BaB$_{2}$S$_{4}$ in R$\bar{3}$c, rhombohedral by r2SCAN+rVV10 and r2SCAN -> Frohlich constant for electrons 4.06, electron polaron binding energy E$_{p}$ 97 meV, electron effective mass including polaronic renormalisation 5.0 m_0, average energy of the polar longitudinal-optic modes 22 meV
Rb$_{2}$KNaI$_{4}$ in P2/m, monoclinic by r2SCAN shifted to the HSE06 gap + spin-orbit coupling -> refractive index n (λ → ∞) 1.74, electronic dielectric constant 3.03, optical constant n at 589 nm 1.78, optical birefringence (λ → ∞) 0.004, birefringence Δn at 589 nm 0.004, Abbe number V$_{d}$ 25
MgZn$_{7}$O$_{8}$ in P3m1, trigonal, oxygen-site fluorine, site 1a at 0 0 0.38, in the growth that favours it most by r2SCAN with HSE06 band edges -> E$_{form}$ at the VBM (q = +1) -1.68 eV, E$_{form}$ at the VBM (q = 0) 1.09 eV
BaNb$_{4}$O$_{6}$ in P4/mmm, tetragonal, pH: 7 by a Pourbaix diagram (r2SCAN, with tabulated energies of ions and oxides) -> energy above the Pourbaix hull at pH = 7 and E = 1.23 V 1.59 eV per atom, dissolved plus gaseous atom fraction on an O- and H-free basis (pH = 7, E = 1.23 V) 20 %, volume of O-bearing solid corrosion products normalized to the volume of material consumed (pH 7, 1.23 V) 1.2
R$\bar{3}$ CaSnO$_{3}$(0001) covered by I4/mcm CuAl$_{2}$(110) by r2SCAN+rVV10 -> shortest nearest-neighbor distance across the interface 1.81 Å, interface dipole (ID) 3.76 eV
V$_{5}$S$_{6}$ in P$\bar{3}$1c, trigonal by r²SCAN -> elastic tensor component C$_{11}$ 150 GPa, elastic tensor component C$_{12}$ 42.2 GPa, elastic tensor component C$_{13}$ 62.3 GPa, elastic tensor component C$_{33}$ 200 GPa, elastic tensor component C$_{44}$ 93.0 GPa, elastic tensor component C$_{15}$ 4.7 GPa
Ba$_{4}$Sn$_{2}$SO$_{7}$ in C2/m, monoclinic by r²SCAN -> average distance from the Sn site to its 6 nearest neighbors 2.156 Å
CaLa$_{2}$F$_{8}$ in C2/m, monoclinic by r²SCAN -> energy above the convex hull 32 meV/atom, atomisation energy per atom 5.95 eV per atom, density 5.28 g/cm3
Ga$_{6}$AlSb$_{7}$ in R3m, rhombohedral by LDA -> ΔE$_{f}$ -0.2 eV per atom
Cu$_{2}$TiTe$_{3}$ in C2/m, monoclinic, copper-site magnesium, site 4i at 0.05 0 0.15, in the growth that favours it most by r2SCAN with HSE06 band edges -> E$_{form}$ at the VBM (q = +1) 0.84 eV, E$_{form}$ at the VBM (q = 0) 1.12 eV
BaSe$_{2}$ in C2/c, monoclinic by PBEsol, with HSE06's band energies -> hole DOS effective mass from the HSE06 band structure 3.77 m_0, μ(m*$_{DOS}$/m$_{0}$)^(3/2) for holes 30 cm²/Vs
Ti$_{2}$Nb$_{5}$Mo$_{4}$ in C2/m, monoclinic by r2SCAN, for the best-conducting or the mean polarisation (remark: above a zero of ε1 at 3.24 eV that is too damped to count) -> lowest plasmon energy (best-conducting or mean polarization) 10.96 eV
Zr$_{2}$Pd$_{9}$Sn in P4/mmm, tetragonal by r²SCAN -> volume-specific absorption cross-section σ$_{abs}$/V of a small sphere in H₂O (400–700 nm) 9.7 μm²/μm³, volume-specific absorption cross-section σ$_{abs}$/V of a small sphere in H₂O (700–1350 nm) 2.6 μm²/μm³
Ti$_{4}$InAlC$_{2}$ in P$\bar{6}$m2, hexagonal by r²SCAN -> principal component of the electric field gradient at the indium site -23.5 ×10²¹ V/m², electric field gradient asymmetry η at the indium nucleus 0.00, magnitude of C$_{Q}$(In) 439 MHz, highest-frequency In NQR line 73.2 MHz, principal component of the electric field gradient at the aluminum site -4.65 ×10²¹ V/m², electric field gradient asymmetry η at the aluminum nucleus 0.00
Zr2Zn2Ga in Cmmm by r²SCAN -> mean imaginary part of the interband dielectric function from 800 to 2500 nm 34
BiPtSe in P3m1, trigonal by r²SCAN -> lightness (L*) 78, CIE 1976 a* coordinate 1, yellowness (b*) -7, CIELAB chroma C* 7